Simulation summary

crystal  space group  system  theory  remark  result  experiment
NiAsP  P21/c  -  hybrid DFT (HSE06)  -  computed bandgap 0.00 eV  -
Mg2NbVO6  R3  -  r2SCAN+U  -  paramagnetic Curie–Weiss temperature -6.6 K  -
Zr2TiAu  Ama2  -  DFT (r2SCAN)  metallic, and in good metals electrons carry most of the heat  Pugh ratio (K/G) 2.13; P-wave velocity VP 4.75 km/s; transverse speed of sound 2.55 km/s; mean sound velocity vm 2.85 km/s; Debye temperature TD 315 K; minimum lattice contribution to the thermal conductivity 0.76 W/m·K  -
CsHTe  P21/m  -  DFT-PBEsol  -  ΔHf -0.53 eV per atom  -
Ge0.756Cd0.244Te  R3m  configurationally random alloy  r2SCAN+rVV10  -  V/N 27.3 A^3/atom  -
Ti3TaIn2C2  P3m1  -  GAM  -  electronic DOS in a window of about ±0.2 eV centered on the Fermi energy 0.368 states/eV per atom  -
glassy Si:H (65 at.% Si and 35 at.% H, 1.953 g/cc)  -  -  r2SCAN+rVV10  a learned potential made the glass; the alloy has partly unmixed; this method failed its lab check; its conductivities tend to be low  Allen-Feldman thermal conductivity at 600 K 0.545 W/m·K  -
TaIr4Al5  P4/mmm  -  DFT-PBEsol  -  lowest q = 0 optical phonon frequency ν_opt (minus sign if imaginary) 63.71 cm⁻¹  -
Sc4C2ON  I-4m2  -  DFT (r2SCAN)  -  minimum scandium–nitrogen bond distance d_min 2.24 Å; minimum scandium–carbon bond distance d_min 2.28 Å; minimum scandium–oxygen bond distance d_min 2.28 Å  -
cubic CsCdCl3  Pm-3m  -  rSCAN  -  computed bandgap 2.26 eV  CsCdCl3 (P63/mmc): optical gap = 4.75 eV (optical absorption)
Li2YNpF8  I-4  -  r2SCAN+U  -  magnetic moment per atom 0.33 μB/atom  -
Ba2Cu2TeSF2  P4mm  electrons  r2SCAN + spin-orbit coupling  -  peak thermoelectric power factor per relaxation time at room temperature for a thermopower magnitude of 100 μV/K or more 3.6 ×10¹⁰ W/(m K² s); peak thermoelectric power factor per relaxation time at 600 K for a thermopower magnitude of 100 μV/K or more 9.4 ×10¹⁰ W/(m K² s)  -
MgLaPt  P4/nmm  Ir_Pt, substitution level 1/8  DFT (r2SCAN)  -  lattice parameter along the a axis 4.233 Å; cell parameter along the c axis 7.853 Å; average distance from the dopant site to its 9 nearest neighbors 2.974 Å; volumetric strain based on volume per atom -0.553 %  -
monoclinic HfO2  P21/c  Al on Hf's site next to interstitial Cu  PBE0  -  E(3+/2+) - E_VBM 0.58 eV; E(2+/+) - E_VBM 1.29 eV; E(+/0) - E_VBM 3.21 eV; E(0/2-) - E_VBM 5.66 eV  -
Hf2AgN  Cmcm  -  hybrid DFT (HSE06)  -  V/N 15.8 A^3/atom  -
Ba2Sn3Bi4  P-1  -  r2SCAN+rVV10  -  Ba 5p PDOS per atom integrated over occupied states 6.0; barycentre of the filled part of the Ba 5p band referenced to the Fermi energy -13.82 eV; Sn 5s PDOS per atom integrated over occupied states 1.6; barycentre of the filled part of the Sn 5s band referenced to the Fermi energy -6.87 eV; Sn 5p PDOS per atom integrated over occupied states 2.7; barycentre of the filled part of the Sn 5p band referenced to the Fermi energy -2.43 eV  -
C20H44Li2N4  P-1  (001) face, H termination above H (out of CH2), CH (out of CH2), H (out of CH2), CH, CH (out of CH2) and 2 H, from the bulk band edges  r2SCAN+rVV10  -  VBM depth below vacuum 3.88 eV  -
FeScIrO6  P-31c  -  r2SCAN+U  -  u_rms,∥c(Fe, 298 K) 0.071 Å; square root of the mean-square displacement (MSD) of Fe along an axis normal to c at 298 K 0.071 Å; u_rms,∥c(Sc, 298 K) 0.090 Å; square root of the mean-square displacement (MSD) of Sc along an axis normal to c at 298 K 0.061 Å; u_rms,∥c(Ir, 298 K) 0.056 Å; square root of the mean-square displacement (MSD) of Ir along an axis normal to c at 298 K 0.049 Å  -
La3NiPt  P21/m  -  DFT (r2SCAN)  -  ⟨V_Bader⟩(La) 26.9 Å³; ⟨V_Bader⟩(Ni) 21.4 Å³; ⟨V_Bader⟩(Pt) 33.5 Å³  -
bromine nitrate  P212121  -  r2SCAN+rVV10 and r2SCAN  -  C44 3.3 GPa; C55 3.7 GPa; C66 11.9 GPa  -
YAgSe2  P212121  interstitial Se  hybrid DFT (HSE06)  further charges may be stable  E(0/-) - E_VBM 1.54 eV; E_CBM - E(0/-) 0.51 eV  -
NaSn2(PO4)3  R-3c  -  DFT (r2SCAN)  -  electric field gradient Vzz at P 0.72 ×10²¹ V/m²; (Vxx − Vyy)/Vzz at the P site 0.13  -
CN6O  Pnma  at 4 GPa  MACE-MPA-0+D3(BJ) (machine-learned potential)  -  V/N 11.6 A^3/atom  CN6O (Pnma) at ambient pressure: volume = 13.58 Å³/atom (150 K, diffraction)
Y2VAsO8  I-4m2  neutral v_Y (site 1 of 2), 36-site supercell  PBEsol+SOC  -  total magnetization of the cell 3 μ_B; largest local spin magnetic moment μ_spin 0.400 μ_B; magnitude of the largest atomic orbital magnetic moment 0.003 μ_B  -
gold(001) on monoclinic tungsten trioxide-structured tungsten trioxide (010)  -  -  r2SCAN+rVV10 with HSE06 band edges  -  electron barrier height 0.24 eV  -
AgMo2O2(PO4)(P2O7)  P21/c  -  r2SCAN+U  -  minimum phosphorus–oxygen bond distance d_min 1.50 Å; minimum molybdenum–oxygen bond distance d_min 1.67 Å; minimum silver–oxygen bond distance d_min 2.39 Å  -
KOsF6  R-3  -  DFT (r2SCAN)  without LO-TO splitting  top zone-centre optical mode 679 cm⁻¹  -
VNb2TaC4  Pmm2  -  DFT-PBEsol  -  lowest q = 0 optical phonon frequency ν_opt (minus sign if imaginary) 117.9 cm⁻¹  -
Ac3MoO6Cl3  P63/m  -  DFT (r2SCAN)  -  electric field gradient Vzz at Ac -8.64 ×10²¹ V/m²; (Vxx − Vyy)/Vzz at the Ac site 0.66; electric field gradient Vzz at Mo -18.6 ×10²¹ V/m²; (Vxx − Vyy)/Vzz at the Mo site 0.00; Mo quadrupolar coupling magnitude 9.90 MHz; highest ν_NQR(Mo) 2.97 MHz  -
ordered BeZnS1.5Se0.5  Pm  -  DFT (r2SCAN)  -  V/N 17.6 A^3/atom  -
MoSnSSe3  Cm  -  r2SCAN+rVV10  -  electronic DOS in a window of about ±0.2 eV centered on the Fermi energy 0.355 states/eV per atom  -
Rb2SrV4O12  P4/nbm  -  DFT (r2SCAN)  -  energy above the convex hull 2 meV/atom; cohesive energy 5.64 eV per atom; density 3.23 g cm⁻³  -